Calculated properties

| compound | space group | case | method | remark | result | experiment |
|---|---|---|---|---|---|---|
| Y2RuPt | P4/mmm | (102) surface, ending in Y2RuPt over Y2RuPt | r²SCAN | - | isotropic part of the surface stress tensor (positive for tension) 2.2 N/m | - |
| YbZnSn | P63mc | - | r²SCAN | - | mean atomic volume 22.8 Å³ per atom | volume 23.32 Å³/atom (diffraction) |
| Sn5In6 | I4/mmm | - | r²SCAN | - | K0 47 GPa | - |
| CuLiO2 | C2/m | - | r²SCAN | without LO-TO splitting | maximum zone-center phonon frequency (no LO-TO splitting) 666 1/cm | - |
| PuZnBa2S5 | Cmc2_1 | - | r²SCAN+rVV10 | - | centre of gravity of the occupied Pu 5f states with respect to the top of the valence band -1.22 eV; number of 3p electrons per sulfur atom in filled states 5.0; centre of gravity of the occupied S 3p states with respect to the top of the valence band -1.78 eV | - |
| Al4Ti | R-3m | - | EAM (force field) | - | mean atomic volume 17.0 Å³ per atom | - |
| (001) MnNaSi2O6 pyroxene surface | - | d_slab = 10.4 Å | r²SCAN+rVV10 | - | largest local magnetic moment (spin contribution) 3.500 μ_B | - |
| Ba2EuAs2O8 | R-3m | - | HSE06 | - | computed smallest valence-to-conduction band separation at the same k-point 2.60 eV | - |
| Sn3Mn2O8 | C2/m | - | rigid-ion Morse (force field) | - | frequency of the lowest Γ-point optical mode (negative values denote imaginary frequencies) 126.9 1/cm | - |
| film of tetragonal TiH2 (101) on tetragonal TmOI (001) | - | - | r²SCAN+rVV10 | - | minimum atom–atom distance between film and substrate 3.03 Å; interface dipole potential step ΔV 0.58 eV | - |
| AlInF6 | C2/m | - | r²SCAN+rVV10 | - | electric field gradient (EFG) Vzz at indium nuclei 10.3 ×10²¹ V/m²; In quadrupolar asymmetry parameter ηQ 0.70; In quadrupolar coupling constant CQ (absolute value) 193 MHz; frequency of the uppermost In NQR line 30.8 MHz; electric field gradient (EFG) Vzz at aluminum nuclei -0.68 ×10²¹ V/m²; Al quadrupolar asymmetry parameter ηQ 0.70 | - |
| Fe2HgCl8 | C2/m | - | r²SCAN+U+rVV10 | - | electric field gradient (EFG) Vzz at iron nuclei -4.86 ×10²¹ V/m²; Fe quadrupolar asymmetry parameter ηQ 0.50 | - |
| CuRh6Ni5 | Immm | - | r²SCAN | - | m(Cu) 0.13 μ_B | - |
| FeMnNiS3 | P2_1/m | temperature: 300 K | r²SCAN+rVV10 | - | median speed of heat-carrying phonons along the highest-κ direction 2.5 km/s; median relaxation time of heat-carrying phonons along the highest-κ direction 22 ps | - |
| PbSi7C2Ge6 | Imm2 | - | MACE-MPA-0 (machine-learned potential) | - | frequency of the lowest Γ-point optical mode (negative values denote imaginary frequencies) 36.06 1/cm | - |
| Mn2SrCsBr8 | P-3 | - | r²SCAN+U+rVV10 | - | net magnetization 0.25 T; spin polarization at EF 100 % | - |